When PtS-type platinum(II) oxide (PtO) is calculated with PET-MAD, harmonic (on a structure that the potential relaxed and DFT didn't), the upper-to-lower edge frequency ratio of the lowest phonon band gap (machine-learning potential, 1 if no gap) is 1.88, the MLIP zero-point energy E_ZPE is 68.9 meV/atom, the vibrational contribution to the entropy at T = 298 K (ML potential) is 41.4 J/(mol K) and the constant-volume heat capacity CV at 298 K (MLIP, harmonic approximation) is 37.0 J/(mol K).

When orthorhombic TaNbSn (space group Cmcm) (element: Sn) is calculated with PBEsol, harmonic, the ratio of upper to lower edge frequency of the lowest phonon band gap (PBEsol, 1 if no gap) is 1, the harmonic ZPVE at the GGA-PBEsol level is 27.7 meV/atom, the vibrational entropy at 298 K (PBEsol) is 105.3 J/(mol K), the average Sn vibrational frequency (PBEsol) is 151 cm⁻¹, the tin mean force constant ⟨F⟩ calculated with PBEsol is 174 N/m and the single-axis r.m.s. vibration amplitude of tin at 0 K calculated with the PBEsol functional is 0.0327 angstrom.

We ran PET-MAD, harmonic (on a structure that the potential relaxed and DFT didn't) on hexagonal BaAlGe (space group P63/mmc) and found that its upper-to-lower edge frequency ratio of the lowest phonon band gap (machine-learning potential, 1 if no gap) is 1.63, its MLIP zero-point energy E_ZPE is 27.4 meV/atom, its vibrational contribution to the entropy at T = 298 K (ML potential) is 117.0 J/(mol K) and its constant-volume heat capacity CV at 298 K (MLIP, harmonic approximation) is 70.8 J/(mol K).

When ZB indium arsenide (InAs) (at 1.5 gigapascals) is calculated with DFT (PBEsol), the isotropically averaged linear thermal expansion coefficient (TEC) at 300 K is 3.491 ppm/K, the Grüneisen constant γ at 300 K is 0.463, the heat capacity at constant pressure (300 K) is 47.46 J/(mol K) and the entropy at 298.15 K is 77.80 J/(mol K). As measured, InAs (F-43m) at ambient pressure has a linear thermal expansion coefficient of 4.52 10⁻⁶/K (298 K), a Grüneisen parameter of 0.57 (high-temperature value, thermal expansion), a heat capacity of 47.8 J/(mol K) (single crystal, 298 K) and a standard entropy of 74.5 J/(mol K) (298 K).

When tetragonal LaAgSb2 (space group P4/nmm) is calculated with DFT (PBEsol), the wavenumber of the lowest-lying optical phonon at the Brillouin zone centre (negative if imaginary) is 54.46 cm⁻¹, the isotropically averaged linear thermal expansion coefficient (TEC) at 300 K is 13.66 ppm/K, the Grüneisen constant γ at 300 K is 1.766, the heat capacity at constant pressure (300 K) is 100.40 J/(mol K) and the entropy at 298.15 K is 176.52 J/(mol K). As measured, it has a linear thermal expansion coefficient of 15 10⁻⁶/K (single crystal, 300 K, capacitive dilatometry of Bud'ko et al.).

We ran PBEsol, quasi-harmonic to first order, at constant pressure, with the electrons' part, if any on orthorhombic Ca3Pd2Zn4Ga5 (space group Immm) and found that its isobaric heat capacity Cp at 300 K (PBEsol) is 351 J/(mol K).

We ran PET-OMAD-S (machine-learned potential) on scheelite-type SrMoO4 (space group I41/a) and found that its wavenumber of the lowest-lying optical phonon at the Brillouin zone centre (negative if imaginary) is 90.12 cm⁻¹, its isotropically averaged linear thermal expansion coefficient (TEC) at 300 K is 12.60 ppm/K, its Grüneisen constant γ at 300 K is 1.165, its heat capacity at constant pressure (300 K) is 117.24 J/(mol K) and its entropy at 298.15 K is 138.06 J/(mol K). In experiments on SrMoO4 (I41/a), the linear thermal expansion coefficient is 11.5 10⁻⁶/K (powder, 298 to 1273 K, high-temperature X-ray diffraction), the Grüneisen parameter is 0.995 (298 K, Hill average from single-crystal elastic constants, ultrasonic pulse), the heat capacity is 27.982 cal/(mol K) (298 K) and the standard entropy is 128.9 J/(mol K) (tetragonal, 298 K).

We ran PET-OMAD-S (machine-learned potential) on YZn (space group R-3m) and found that its isotropically averaged linear thermal expansion coefficient (TEC) at 300 K is 12.80 ppm/K, its Grüneisen constant γ at 300 K is 1.232, its heat capacity at constant pressure (300 K) is 49.32 J/(mol K) and its entropy at 298.15 K is 85.44 J/(mol K).

When cubic ScPd (space group Pm-3m) is calculated with DFT (PBEsol), the isotropically averaged linear thermal expansion coefficient (TEC) at 300 K is 13.20 ppm/K, the Grüneisen constant γ at 300 K is 2.118, the heat capacity at constant pressure (300 K) is 49.96 J/(mol K) and the entropy at 298.15 K is 79.36 J/(mol K).

When pyrite-type nickel diphosphide (NiP2) is calculated with DFT (PBEsol) (remark: doubtful: differences from other cells or methods may come from unequal k-meshes, smearings or other settings), the wavenumber of the lowest-lying optical phonon at the Brillouin zone centre (negative if imaginary) is 159.6 cm⁻¹, the isotropically averaged linear thermal expansion coefficient (TEC) at 300 K is 6.927 ppm/K, the Grüneisen constant γ at 300 K is 1.313, the heat capacity at constant pressure (300 K) is 62.55 J/(mol K) and the entropy at 298.15 K is 57.18 J/(mol K). Experiment gives it a heat capacity of 66.96 J/(mol K) (cubic pyrite type, ceramic, 303.64 K, calorimetry with 4He cooling). Experiment gives NiP2 (C2/c) a standard entropy of 73.3 J/(mol K) (298 K).

We ran PET-MAD, anharmonic (SCPH), at 300 K, on a structure that the potential relaxed and DFT didn't on cubic RbSiBO4 (space group F-43m) (temperature: 300) and found that its volume at 300 K from SCPH with a machine-learned potential is 13.01 Å^3/atom and its vibrational entropy at 300 K by SCPH in a learned potential is 109.9 J/(mol K).

We ran PET-OMAD-S (machine-learned potential) on trigonal MgCdTe2 (space group P3m1) and found that its wavenumber of the lowest-lying optical phonon at the Brillouin zone centre (negative if imaginary) is 24.82 cm⁻¹, its isotropically averaged linear thermal expansion coefficient (TEC) at 300 K is 4.837 ppm/K, its CTE perpendicular to c at 300 K is 6.171 ppm/K, its αc at 300 K is 2.168 ppm/K, its Grüneisen constant γ at 300 K is 0.465 and its heat capacity at constant pressure (300 K) is 95.92 J/(mol K).

When marcasite-type ruthenium diarsenide (RuAs2) is calculated with PET-OMAD-S (machine-learned potential), the wavenumber of the lowest-lying optical phonon at the Brillouin zone centre (negative if imaginary) is 121.7 cm⁻¹, the isotropically averaged linear thermal expansion coefficient (TEC) at 300 K is 8.183 ppm/K, the Grüneisen constant γ at 300 K is 1.556, the heat capacity at constant pressure (300 K) is 69.72 J/(mol K) and the entropy at 298.15 K is 84.51 J/(mol K).

We ran DFT (PBEsol) on α-alane (AlH3) (at 4.5 gigapascals) and found that its wavenumber of the lowest-lying optical phonon at the Brillouin zone centre (negative if imaginary) is 284.5 cm⁻¹, its isotropically averaged linear thermal expansion coefficient (TEC) at 300 K is 5.558 ppm/K, its CTE perpendicular to c at 300 K is 6.208 ppm/K, its αc at 300 K is 4.256 ppm/K, its Grüneisen constant γ at 300 K is 0.449 and its heat capacity at constant pressure (300 K) is 38.040 J/(mol K). Measurements on AlH3 (R-3c) at ambient pressure find a heat capacity of 40.2 J/(mol K) (single crystal, 298 K).

When cubic ruthenium diselenide (RuSe2) (space group Pa-3) is calculated with DFT (PBEsol), the wavenumber of the lowest-lying optical phonon at the Brillouin zone centre (negative if imaginary) is 134.9 cm⁻¹, the isotropically averaged linear thermal expansion coefficient (TEC) at 300 K is 6.938 ppm/K, the Grüneisen constant γ at 300 K is 1.533, the heat capacity at constant pressure (300 K) is 69.12 J/(mol K) and the entropy at 298.15 K is 80.37 J/(mol K). In experiments on RuSe2 (Pa-3), the linear thermal expansion coefficient is 8.87 10⁻⁶/K (powder, 298 K, X-ray diffraction), the heat capacity is 17.265 cal/(mol K) (298 K) and the standard entropy is 80.8 J/(mol K) (298 K).

When antifluorite magnesium germanide (Mg2Ge) (space group Fm-3m) is calculated with DFT (PBE), the wavenumber of the lowest-lying optical phonon at the Brillouin zone centre (negative if imaginary) is 209.1 cm⁻¹, the isotropically averaged linear thermal expansion coefficient (TEC) at 300 K is 16.24 ppm/K, the Grüneisen constant γ at 300 K is 1.397, the heat capacity at constant pressure (300 K) is 71.04 J/(mol K) and the entropy at 298.15 K is 90.84 J/(mol K). Measurements on Mg2Ge (Fm-3m) find a linear thermal expansion coefficient of 15 10⁻⁶/K (300 K), a Grüneisen parameter of 1.46 (polycrystal, 295 K, macroscopic value from thermal expansion and calorimetry), a heat capacity of 16.62 cal/(mol K) (298 K) and a standard entropy of 86.7 J/(mol K) (298 K).

When trigonal Li2GeN2 (space group P-3m1) is calculated with PBEsol, harmonic, the ratio of upper to lower edge frequency of the lowest phonon band gap (PBEsol, 1 if no gap) is 1, the harmonic ZPVE at the GGA-PBEsol level is 80.6 meV/atom and the vibrational entropy at 298 K (PBEsol) is 68.5 J/(mol K).

When ThCr2Si2-type KNi2Se2 is calculated with PBEsol+DMFT at 600 K with a fixed double counting, the smaller of the magnetic-ion shares of the valence and conduction band edge states in DMFT, taken as 0 when no gap exists or a wide band sets it is 0.0 % and the electronic heat capacity coefficient by DMFT is 27.0 mJ/(mol K²). As measured, KNi2Se2 (I4/mmm) has a Sommerfeld coefficient of 44 mJ/(mol K²) (with a mass enhanced only at low temperatures, from 2 to 10 K, by heat capacity, on a powder).

When hexagonal BaMg2F6 (space group P63/mcm) is calculated with PBEsol, harmonic, the ratio of upper to lower edge frequency of the lowest phonon band gap (PBEsol, 1 if no gap) is 1, the harmonic ZPVE at the GGA-PBEsol level is 49.8 meV/atom, the vibrational entropy at 298 K (PBEsol) is 225.0 J/(mol K) and the vibrational heat capacity at 298 K from PBEsol harmonic phonon calculations is 190.8 J/(mol K).

We ran DFT (PBEsol) on rock-salt SnTe (space group Fm-3m) and found that its isotropically averaged linear thermal expansion coefficient (TEC) at 300 K is 18.70 ppm/K, its Grüneisen constant γ at 300 K is 2.021, its heat capacity at constant pressure (300 K) is 50.88 J/(mol K) and its entropy at 298.15 K is 100.08 J/(mol K). Experiment gives SnTe (Fm-3m) a linear thermal expansion coefficient of 18.6 10⁻⁶/K (313 to 673 K, high-temperature X-ray diffraction), a heat capacity of 12 cal/(mol K) (NaCl type, 300 K) and a standard entropy of 98.7 J/(mol K) (298 K).

When fluorite-type PtSn2 is calculated with PET-OMAD-S (machine-learned potential), the wavenumber of the lowest-lying optical phonon at the Brillouin zone centre (negative if imaginary) is 128.4 cm⁻¹, the isotropically averaged linear thermal expansion coefficient (TEC) at 300 K is 12.75 ppm/K, the Grüneisen constant γ at 300 K is 1.961, the heat capacity at constant pressure (300 K) is 74.64 J/(mol K) and the entropy at 298.15 K is 132.69 J/(mol K).

We ran DFT (PBEsol) on antifluorite sodium oxide (Na2O) and found that its isotropically averaged linear thermal expansion coefficient (TEC) at 300 K is 25.94 ppm/K, its Grüneisen constant γ at 300 K is 1.452, its heat capacity at constant pressure (300 K) is 69.15 J/(mol K) and its entropy at 298.15 K is 75.09 J/(mol K). Experiment gives Na2O (Fm-3m) a heat capacity of 69.12 J/(mol K) (298 K) and a standard entropy of 72.8 J/(mol K) (298 K).

When tetragonal chalcocite (copper(I) sulfide) (Cu2S) is calculated with PBEsol, quasi-harmonic to first order, at constant pressure, with the electrons' part, if any, the isobaric heat capacity Cp at 300 K (PBEsol) is 71.7 J/(mol K). As measured, Cu2S (α) has a heat capacity of 76.1 J/(mol K) (298 K).

We ran a learned potential, harmonic, on a structure that the potential relaxed and DFT didn't on hexagonal Hf5Ge3Si (space group P63/mcm) and found that its upper-to-lower edge frequency ratio of the lowest phonon band gap (machine-learning potential, 1 if no gap) is 1.46, its MLIP zero-point energy E_ZPE is 30.9 meV/atom and its vibrational contribution to the entropy at T = 298 K (ML potential) is 308.7 J/(mol K).